DFT results

Task: estimate the HSE06 result for gallium iridium oxide (GaIrO4) in No. 109.
Answer: sizes of the largest moments within atomic spheres (Ir) 0.77 μB and sizes of the largest moments within atomic spheres (O) 0.14 μB

Task: estimate the r2SCAN+rVV10 result for TlGaGeTe3 in No. 63.
Answer: electrons per atom (filled shells, Tl 6s) 1.9, band centre from the Fermi level (filled shells, Tl 6s) -5.33 eV, electrons per atom (filled shells, Tl 6p) 1.1, electrons per atom (filled shells, Ga 4s) 1.2, band centre from the Fermi level (filled shells, Ga 4s) -7.22 eV and electrons per atom (filled shells, Ga 4p) 1.9

Q: What does r2SCAN give for niobium nickel germanide (Nb3Ni4Ge4) in No. 71?
A: The field gradient Vzz (Ni) is 1.63 ×10²¹ V/m², the field gradient's asymmetry (Ni) is 0.40, the quadrupole coupling size (Ni) is 6.37 MHz and the highest NQR line (Ni) is 3.27 MHz.

Q: What does r2SCAN give for the Rh-Pt-Zn compound Rh6PtZn in No. 12?
A: The states at Fermi level with spin-orbit coupling is 1.05 per eV per atom and the cohesive energy with spin-orbit coupling is 4.88 eV/atom.

Q: What does r2SCAN+rVV10 give for nickel aluminum telluride (NiAlTe) in No. 160?
A: The shear modulus is 28.3 GPa, the Young's modulus is 71.1 GPa, the Poisson ratio is 0.26, the density is 6.02 g/cm³, the hydrostatic bulk modulus is 39.0 GPa and the universal anisotropy index is 4.2.

Q: What does BEEF-vdW give for the neutral Zn vacancy (8-fold site) in Sc-Pt-Zn compound Sc3Pt2Zn9 in No. 12 (28-atom simulation cell, with respect to the elemental phases) (remark: doubtful: it includes the strain energy of another functional's geometry)?
A: The formation energy is 0.30 eV.

Q: What does r2SCAN+rVV10 give for MnSeS in R3m?
A: The formation energy is -0.73 eV per atom.

Task: estimate the r2SCAN result for lanthanum palladium germanide (La5PdGe2) in No. 55.
Answer: nearest neighbours (La–Pd) 2.90 Å and nearest neighbours (La–Ge) 3.21 Å

Q: What does HSE06 give for CdZn3Se4 in P-43m?
A: The computed least direct gap is 2.10 eV, the computed band gap with spin-orbit coupling is 1.96 eV and the computed least direct gap with spin-orbit coupling is 1.96 eV.
In experiments on CdZn3Se4 (alloy, F-43m), the band gap is 2.46 eV (film, 15 K, photoluminescence).

Q: What does r2SCAN give for the (110) surface of W3B2 in P4/mbm (ending in W over 2 W and, on the other side, ending in B over W2B2)?
A: The mean surface energy is 3.24 J/m² and the mean tensile surface stress averaged over directions is 5.3 N/m.

Q: What does r2SCAN give for yttrium niobium nitride (YNbN2) in No. 194?
A: The hydrostatic bulk modulus is 245 GPa.

Q: What does r2SCAN give for the (010) surface plane of calcium magnesium sulfide (CaMg2S3) in No. 71 (film thickness 13.5 Å)?
A: The surface energy is 0.44 J/m².

Task: estimate the r2SCAN + SOC result for LaInPO in R-3m.
Answer: undoped Seebeck coefficient (900 K) -116 μV/K

Task: estimate the HSE06 result for the Cu vacancy in wurtzite-stannite Cu2HgGeS4 in No. 31.
Answer: transition level above valence band (0/-1) 0.05 eV and transition level below conduction band (0/-1) 1.13 eV

Task: estimate the r2SCAN + SOC result for YWB4 in Pbam (remark: The undoped crystal's own electrons and holes change the coefficient by 10 μV/K or more up to 10¹⁸ per cm³ at 300 K, up to 10¹⁹ at 600 K and up to 10²⁰ at 900 K, and the second set's often at heavier doping and lower temperature too. Those values, of which some even have their sign reversed, hang on the gap, and on giving electrons and holes the same relaxation time. r2SCAN usually makes a gap too narrow. HSE06 gives these bands a gap of 0.44 eV).
Answer: undoped carriers of each sign (300 K) 1.7e+17 per cm³, undoped carriers of each sign (600 K) 9.8e+18 per cm³ and undoped carriers of each sign (900 K) 5.7e+19 per cm³

Task: estimate the r2SCAN+U result for strontium iron gallium oxide (Sr3Fe2GaO9) in No. 164.
Answer: interband ε2 (0.5 eV) 30, interband ε2 (0.75 eV) 16, interband ε2 (1 eV) 9.5, interband ε2 (1.25 eV) 7.4, interband ε2 (1.5 eV) 6.8 and interband ε2 (2 eV) 4.3

Q: What does r2SCAN + SOC give for the Sc-Rh-Pt compound Sc2RhPt9 in No. 123?
A: The spin magnetisation is 0.14 T.

Task: estimate the r2SCAN result for SrZnOSe in No. 36.
Answer: largest Pockels coefficient 1.46 pm/V, largest n3r 13.2 pm/V and largest n3r over the permittivity along the field 1.66 pm/V

Q: What does HSE06+D3 give for zirconium platinum sulfide (Zr2PtS6) in No. 162 ((0001)-plane biaxial strain: +2%, cell clamped out of plane)?
A: The mean distance to the nearest neighbour is 2.450 Å, the shortest distance from Pt to its first shell of neighbours is 2.416 Å and the longest distance from Pt to its first shell of neighbours is 2.416 Å.

Q: What does r2SCAN give for TaAs (tantalum arsenide) in No. 194?
A: The density is 12.11 g/cm³, the cohesive energy is 5.61 eV/atom and the states at Fermi level is 0.165 per eV per atom.

Q: What does HSE06 give for C12H10CuIN6 in P-1?
A: The computed least direct gap is 2.29 eV, the computed band gap with spin-orbit coupling is 2.21 eV and the computed least direct gap with spin-orbit coupling is 2.22 eV.

Task: estimate the HSE06 result for Mg4HgS5 in R3m.
Answer: computed band gap 2.28 eV

Task: estimate the r2SCAN+rVV10 result for C2/m Ta2Te3(20-1) on P21/c Ba3As14(010).
Answer: shortest distance across 2.75 Å and interface dipole 0.45 eV

Task: estimate the Meep, on r2SCAN result for Hf3Al3C5 in P63/mmc.
Answer: wire-grid extinction ratio at 365 nm 19.2 dB and wire-grid transmittance at 365 nm 71 %